Computed values

CrB-type vanadium monoboride (VB)
functional: PBEsol+DMFT
electronic specific heat coefficient: 1.772 mJ/(mol K²)

Ag<sub>3</sub>Ga<sub>2</sub>Sn<sub>2</sub> (P-1)
functional: DFT (r2SCAN)
formation energy relative to the convex hull: 132 meV atom⁻¹
cohesive energy (E<sub>coh</sub>): 2.85 eV atom⁻¹
D(E<sub>F</sub>): 0.33 per eV per atom
unrenormalized Sommerfeld coefficient γ<sub>0</sub>: 5.46 mJ/(mol K²)
density: 7.86 g/cm³
formation energy E<sub>f</sub> calculated with spin–orbit coupling (SOC): 0.125 eV atom⁻¹

XA-type AlCoTi<sub>2</sub>
functional: PBEsol+DMFT
electronic specific heat coefficient: 47.92 mJ/(mol K²)

TeO3 (R-3c)
functional: DFT (r2SCAN)
mean atomic volume V<sub>at</sub> (T = 300 K): 11.69 A^3/atom
ρ(300 K): 6.24 g/cm³
B<sub>static</sub>: 104 GPa
K(T = 0 K): 100 GPa
K(T = 300 K): 99 GPa
isobaric heat capacity at 300 K: 71.6 J/(mol K)
experiment: volume 11.27 Å³/atom (diffraction), density 5.07 g/cm³

Cl<sub>6</sub>Cu<sub>2</sub>NaRb<sub>2</sub> (C2/m)
functional: r2SCAN+U+rVV10
formation energy relative to the convex hull: 60 meV atom⁻¹
D(E<sub>F</sub>): 0.43 per eV per atom
unrenormalized Sommerfeld coefficient γ<sub>0</sub>: 11.2 mJ/(mol K²)
density: 3.00 g/cm³

CaAl2Ge2O8 (P-3)
functional: DFT (r2SCAN)
S<sub>vib</sub> at 50 K: 13 J/(mol K)
S<sub>vib</sub> at 100 K: 53 J/(mol K)
S<sub>vib</sub> at 200 K: 144 J/(mol K)
S<sub>vib</sub> at 298 K: 225 J/(mol K)
S<sub>vib</sub> at 600 K: 407 J/(mol K)
S<sub>vib</sub> at 1000 K: 560 J/(mol K)

RuSn<sub>4</sub>Sr (I4/mcm)
functional: DFT (r2SCAN)
formation energy relative to the convex hull: 81 meV atom⁻¹
cohesive energy (E<sub>coh</sub>): 3.82 eV atom⁻¹
D(E<sub>F</sub>): 0.34 per eV per atom
unrenormalized Sommerfeld coefficient γ<sub>0</sub>: 4.80 mJ/(mol K²)
density: 6.86 g/cm³
formation energy E<sub>f</sub> calculated with spin–orbit coupling (SOC): -0.301 eV atom⁻¹

AlCoRhZn (F-43m)
functional: DFT (r2SCAN)
formation energy relative to the convex hull: 86 meV atom⁻¹
cohesive energy (E<sub>coh</sub>): 4.33 eV atom⁻¹
D(E<sub>F</sub>): 0.25 per eV per atom
unrenormalized Sommerfeld coefficient γ<sub>0</sub>: 2.36 mJ/(mol K²)
density: 8.36 g/cm³

amorphous Ge63Nb29Ti8 oxide
functional: r2SCAN+rVV10
remark: a learned potential made the glass; the cells have voids
vibrational entropy at 300 K: 2.32 k_B per atom
ZPE: 76.8 meV atom⁻¹

AgBr<sub>6</sub>CuIr (R3), -1.2% biaxial strain in the (0001) plane
functional: PBEsol+DMFT
electronic specific heat coefficient: 27.576 mJ/(mol K²)

CGa<sub>6</sub>Zr<sub>10</sub> (P-31m)
functional: DFT (r2SCAN)
formation energy relative to the convex hull: 2 meV atom⁻¹
cohesive energy (E<sub>coh</sub>): 5.47 eV atom⁻¹
D(E<sub>F</sub>): 0.75 per eV per atom
unrenormalized Sommerfeld coefficient γ<sub>0</sub>: 29.9 mJ/(mol K²)
density: 6.82 g/cm³

Au<sub>4</sub>Ba<sub>3</sub>Pd<sub>4</sub> (I-43m)
functional: DFT (r2SCAN)
formation energy relative to the convex hull: 62 meV atom⁻¹
cohesive energy (E<sub>coh</sub>): 3.91 eV atom⁻¹
D(E<sub>F</sub>): 0.15 per eV per atom
unrenormalized Sommerfeld coefficient γ<sub>0</sub>: 3.8 mJ/(mol K²)
density: 9.74 g/cm³
formation energy E<sub>f</sub> calculated with spin–orbit coupling (SOC): -0.610 eV atom⁻¹